Calculated properties

With GGA-PBEsol, we obtain for ScZrZn2 (P4/mmm, No. 123) a lowest zone-center optical phonon frequency (negative if imaginary) of 139.9 1/cm, a phonon resistivity ρph perpendicular to c at T = 300 K of 49.35 μΩ·cm, a ρc (phonon-limited, 300 K) of 65.69 μΩ·cm, an electron-phonon coupling strength λ of 0.440 and a 300 K electron mean free path of 3.055 nm.
Calculations on silver(III) oxide (Fdd2, No. 43) (under biaxial strain of -1% in the (100) plane) with GGA-PBEsol yield a lowest zone-center optical phonon frequency (negative if imaginary) of 104.9 1/cm.
With r2SCAN meta-GGA, we obtain for Mg2SiS4 (Fd-3m, No. 227) a lowest zone-center optical phonon frequency (negative if imaginary) of 112.6 1/cm, a ⟨ε∞⟩ of 5.287, a long-wavelength index of refraction (isotropic average) of 2.299 and a birefringence (ne − no) of 0.000.
Calculations on zinc silicon arsenide (R3m, No. 160) (under biaxial strain of +1% in the (11-20) plane) with r2SCAN meta-GGA yield a lowest zone-center optical phonon frequency (negative if imaginary) of 68.01 1/cm.
Calculations on Sr2Co2GaGe (P4mm) with GGA-PBEsol yield a lowest zone-center optical phonon frequency (negative if imaginary) of 89.14 1/cm.
With HISS, we obtain for LaYAl2 (P4/mmm, No. 123) a lowest zone-center optical phonon frequency (negative if imaginary) of 99.06 1/cm.
As measured, WS2 (P63/mmc) at ambient pressure has a thermal conductivity of 53 W/(m K) (bilayer), a thermal conductivity of 124 W/(m K) (in the basal plane, 295 K) and a thermal conductivity of 2.9 W/(m K) (along c, 295 K, frequency-domain thermoreflectance). With rev-vdW-DF2, we obtain for 3R-tungsten disulfide (external pressure of 1.5 GPa) a lowest zone-center optical phonon frequency (negative if imaginary) of 294.5 1/cm, a lattice thermal conductivity at 300 K, averaged over x, y and z of 121.9 W/m·K, a phonon thermal conductivity perpendicular to the c-axis at 300 K of 179.9 W/m·K, a κL along the c axis at 300 K of 5.893 W/m·K and an average lattice thermal conductivity of the isotopically pure crystal at 300 K of 170.3 W/m·K.
With GGA-PBEsol, we obtain for CsMg4Bi3 (P4/mmm, No. 123) a lowest zone-center optical phonon frequency (negative if imaginary) of 40.95 1/cm.
With HSE12, we obtain for TiIrRhIn (I-4m2) a lowest zone-center optical phonon frequency (negative if imaginary) of 142.7 1/cm.
With HSE06 hybrid DFT, we obtain for YCuPdIn (F-43m) (on the lattice of YPtPdIn) a lowest zone-center optical phonon frequency (negative if imaginary) of 65.64 1/cm.
With r2SCAN meta-GGA, we obtain for AlPS3Se (P1, No. 1) (ε_biax = +1.6% in the (001) plane, all other strains zero) a lowest zone-center optical phonon frequency (negative if imaginary) of 79.69 1/cm, a ⟨ε∞⟩ of 4.850 and a long-wavelength index of refraction (isotropic average) of 2.202.
Calculations on AgCu2AlO4 (I-42m, No. 121) with r2SCAN meta-GGA yield a lowest zone-center optical phonon frequency (negative if imaginary) of 79.39 1/cm.
Calculations on NbVN2 (P-6, No. 174) with GGA-PBEsol yield a lowest zone-center optical phonon frequency (negative if imaginary) of 239.1 1/cm.
Calculations on ordered Ta0.75Nb0.25W (Pmm2, No. 25) with GGA-PBEsol yield a lowest zone-center optical phonon frequency (negative if imaginary) of 89.21 1/cm, an electron-phonon coupling strength λ of 0.903 and a 300 K electron mean free path of 2.085 nm.
Calculations on δ′-dititanium nitride (ε_biax = +2% in the (001) plane, all other strains zero) with PET-OMat-S (machine-learned potential) yield a lowest zone-center optical phonon frequency (negative if imaginary) of 194.6 1/cm.
With WC, we obtain for antiperovskite Ba3SnO (Pm-3m) (-3% uniaxial strain along [001]) a lowest zone-center optical phonon frequency (negative if imaginary) of 37.66 1/cm.
With PET-OMat-S (machine-learned potential), we obtain for ordered Zr0.5Hf0.5Ga3 (P4/mmm, No. 123) a lowest zone-center optical phonon frequency (negative if imaginary) of 70.49 1/cm.
With r2SCAN meta-GGA, we obtain for Y6C3Se2S (C2/m) (+1.5% biaxial strain in the (001) plane) a lowest zone-center optical phonon frequency (negative if imaginary) of 114.6 1/cm.
With r2SCAN meta-GGA, we obtain for ScInAl2N4 (P-4m2, No. 115) (under biaxial strain of -1.2% in the (100) plane) a lowest zone-center optical phonon frequency (negative if imaginary) of 118.5 1/cm, a lattice thermal conductivity at 300 K, averaged over x, y and z of 67.45 W/m·K, a phonon thermal conductivity perpendicular to the c-axis at 300 K of 87.95 W/m·K, a κL along the c axis at 300 K of 26.45 W/m·K and an average lattice thermal conductivity of the isotopically pure crystal at 300 K of 67.71 W/m·K.
Calculations on Al3BP3Sb (P3m1, No. 156) (external pressure of 6 GPa) with HSE06 hybrid DFT yield a lowest zone-center optical phonon frequency (negative if imaginary) of 41.84 1/cm.
Calculations on MnPtCoNi5 (P4/mmm, No. 123) with GGA-PBEsol yield a lowest zone-center optical phonon frequency (negative if imaginary) of 125.1 1/cm.
Calculations on ScNbMoGa (P4mm) (+0.5% biaxial strain in the (110) plane) with r2SCAN meta-GGA yield a lowest zone-center optical phonon frequency (negative if imaginary) of 112.6 1/cm.
With GGA-PBEsol, we obtain for Ni3Sn (I4/mmm, No. 139) (ε_biax = -3% in the (110) plane, all other strains zero) a lowest zone-center optical phonon frequency (negative if imaginary) of 184.3 1/cm.
With PET-MAD-S 1.6 (machine-learned potential), we obtain for Pb3Si4Ge7 (R3m) (remark: metallic, and in good metals electrons carry most of the heat; the lattice part leaves out scattering by electrons, so may be too high) a lowest zone-center optical phonon frequency (negative if imaginary) of 21.89 1/cm, a lattice thermal conductivity at 300 K, averaged over x, y and z of 8.744 W/m·K, a phonon thermal conductivity perpendicular to the c-axis at 300 K of 11.47 W/m·K, a κL along the c axis at 300 K of 3.299 W/m·K and an average lattice thermal conductivity of the isotopically pure crystal at 300 K of 9.564 W/m·K.
Calculations on Na2AsF5 (I4mm, No. 107) with HSE06 hybrid DFT yield a lowest zone-center optical phonon frequency (negative if imaginary) of -92.25 1/cm.
Calculations on In8N5P3 (P3m1, No. 156) with PET-OMat-S (machine-learned potential) yield a lowest zone-center optical phonon frequency (negative if imaginary) of 28.31 1/cm.
With Stillinger-Weber (force field), we obtain for ordered Cd0.75Zn0.25Se (P-4m2, No. 115) a lowest zone-center optical phonon frequency (negative if imaginary) of 61.86 1/cm.
Calculations on ZnHfN2 (R-3m, No. 166) with AM05 yield a lowest zone-center optical phonon frequency (negative if imaginary) of 88.77 1/cm.
Calculations on ordered Mg0.5Hg0.5Se (P-4m2, No. 115) with r2SCAN meta-GGA yield a lowest zone-center optical phonon frequency (negative if imaginary) of 36.80 1/cm, a lattice thermal conductivity at 300 K, averaged over x, y and z of 1.860 W/m·K, a phonon thermal conductivity perpendicular to the c-axis at 300 K of 2.106 W/m·K, a κL along the c axis at 300 K of 1.367 W/m·K and an average lattice thermal conductivity of the isotopically pure crystal at 300 K of 1.883 W/m·K.
Calculations on Cs2KPdCl5F (Cm, No. 8) (same cell size and shape as Rb2KPdCl5F) with r2SCAN meta-GGA yield a lowest zone-center optical phonon frequency (negative if imaginary) of 46.61 1/cm.
Calculations on Ir5Sn2 (P4/mmm, No. 123) with GGA-PBEsol yield a lowest zone-center optical phonon frequency (negative if imaginary) of 54.78 1/cm.
With GGA-PBEsol, we obtain for L12 Ni3Ge (Pm-3m) (+0.8% uniaxial strain along [111]) a lowest zone-center optical phonon frequency (negative if imaginary) of 166.3 1/cm.